Simulation summary

When amorphous Sb22As14Se64 is calculated with r2SCAN+rVV10 (remark: a learned potential made the glass), the harmonic vibrational heat capacity per unit mass at 100 K is 0.211 J g⁻¹ K⁻¹, the harmonic vibrational heat capacity per unit mass at 150 K is 0.245 J g⁻¹ K⁻¹, the harmonic vibrational heat capacity per unit mass at 200 K is 0.260 J g⁻¹ K⁻¹, the harmonic vibrational heat capacity per unit mass at 250 K is 0.268 J g⁻¹ K⁻¹, the harmonic vibrational heat capacity per unit mass at 300 K is 0.273 J g⁻¹ K⁻¹ and the harmonic vibrational heat capacity per unit mass at 400 K is 0.278 J g⁻¹ K⁻¹.
When electron carriers in Ba5Bi2OSe in No. 123 is calculated with HSE06 with spin–orbit coupling, the Seebeck coefficient at 600 K and a carrier concentration of 1e+18 cm⁻³ is -383 uV/K, the Seebeck coefficient at 600 K and a carrier concentration of 1e+19 cm⁻³ is -236 uV/K, the Seebeck coefficient at 600 K and a carrier concentration of 1e+20 cm⁻³ is -99 uV/K and the Seebeck coefficient at 600 K and a carrier concentration of 1e+21 cm⁻³ is -79 uV/K.
We ran r²SCAN on Ni12InSn3 in No. 123 and found that its mean Bader atomic volume of nickel is 11.9 Å^3, its mean Bader atomic volume of indium is 14.1 Å^3 and its mean Bader atomic volume of tin is 14.8 Å^3.
We ran HSE06 on Ge_Ga-Fe_Ga in β-gallium oxide in No. 12 and found that its pair binding energy for (Fe_Ga–Ge_Ga) (q = +2) formed from Fe_Ga (q = +1) + Ge_Ga (q = +1) (positive if bound) is -0.26 eV, its pair binding energy for (Fe_Ga–Ge_Ga) (q = +1) formed from Fe_Ga (q = 0) + Ge_Ga (q = +1) (positive if bound) is 0.02 eV and its pair binding energy for (Fe_Ga–Ge_Ga) (q = 0) formed from Fe_Ga (q = -1) + Ge_Ga (q = +1) (positive if bound) is 0.49 eV.
We ran r²SCAN on Tm2Ni21B6 in No. 225 and found that its bulk modulus B_0 is 222 GPa.
We ran r²SCAN on RbHg2 in No. 74 (remark: metallic, and in good metals electrons carry most of the heat) and found that its ratio of bulk to shear moduli (K/G) is 2.53, its longitudinal speed of sound is 1.68 km/s, its S-wave velocity V_S is 0.86 km/s, its Debye velocity is 0.96 km/s, its T_Debye is 87 K and its minimum phonon thermal conductivity is 0.18 W/mK.
When Sc3BBi in Pm-3m is calculated with r²SCAN, the calculated density is 5.77 g cm⁻³, the energy of cohesion is 4.76 eV per atom and the total density of states (TDOS) at E_F is 0.557 per eV per atom.
We ran r²SCAN on NbFe2Pt9 in No. 123 and found that its formation energy from the elements is -0.45 eV per atom.
We ran r²SCAN on LiYPo2 in No. 166 and found that its formation energy from the elements is -1.27 eV per atom.
When cesium hexafluorosilicate (Cs2SiF6) in No. 225 is calculated with r²SCAN (remark: without LO-TO splitting), the top zone-centre optical mode is 718 1/cm. Experimentally, it has a highest zone-centre phonon of 723 cm⁻¹ (powder, infrared absorption in Nujol mull).
When CsAgF3 in I4/mcm is calculated with r²SCAN, the minimum Ag–F interatomic distance is 2.08 Å and the minimum Cs–F interatomic distance is 3.14 Å.
When SrCo(SO4)2 in No. 148 is calculated with r2SCAN+U, the volume is 11.8 Å3/atom.
We ran HSE06 on the Cu_Ba defect in α-BaCu2Se2 and found that its (0/-) level relative to the valence band maximum is 0.03 eV, its (0/-) level's depth below the conduction band minimum is 1.66 eV, its (-/3-) level relative to the valence band maximum is 1.63 eV and its (-/3-) level's depth below the conduction band minimum is 0.06 eV.
When Nb2Mo8Mn in No. 12 is calculated with r²SCAN, the ρλ product along the least favorable axis is 15.3 ×10⁻¹⁶ Ω m².
We ran r2SCAN+U on Fe14O15 in No. 2 and found that its hole mass 25° off [111] is 48 m_0.
We ran r²SCAN on Pd6GeSb2 in No. 189 and found that its volume is 16.7 Å3/atom.
When Ti4Ag3 in No. 139 is calculated with r²SCAN, the calculated E_gap is 0.00 eV.
When Ru2Rh4Pt3 in C2/m is calculated with r²SCAN, the mean Bader atomic volume of ruthenium is 13.0 Å^3, the mean Bader atomic volume of rhodium is 13.7 Å^3 and the mean Bader atomic volume of platinum is 15.7 Å^3.
When CuAl2-type CuIn2 in No. 140 is calculated with TM, the formation energy from the elements is -0.04 eV per atom.
We ran r²SCAN on interfacial carbon impurity on silicon lattice sites, CoSi2(001) on Si(001), sevenfold interface (2D concentration of 0.84×10¹⁴ atoms per cm²) (remark: another sort of site lies lower; an idealized interface; this method failed its lab check) and found that its ΔSBH for electrons (doped − undoped) is 0.01 eV.
We ran HSE06 on the H_i defect in RhSnS in No. 14 and found that its (+/0) level relative to the valence band maximum is 0.52 eV and its (+/0) level's depth below the conduction band minimum is 0.03 eV.
We ran r²SCAN on zinc-blende GeSi in F-43m and found that its energy above the convex hull is 13 meV per atom, its energy of cohesion is 4.26 eV per atom and its calculated density is 3.92 g cm⁻³.
We ran r2SCAN+rVV10 on Cs2Nd2US6 in C2/m and found that its minimum U–S interatomic distance is 2.72 Å, its minimum Nd–S interatomic distance is 2.84 Å and its minimum Cs–S interatomic distance is 3.51 Å.
We ran GGA-PBEsol on KClF2 in No. 166 and found that its static dielectric constant is 6.1.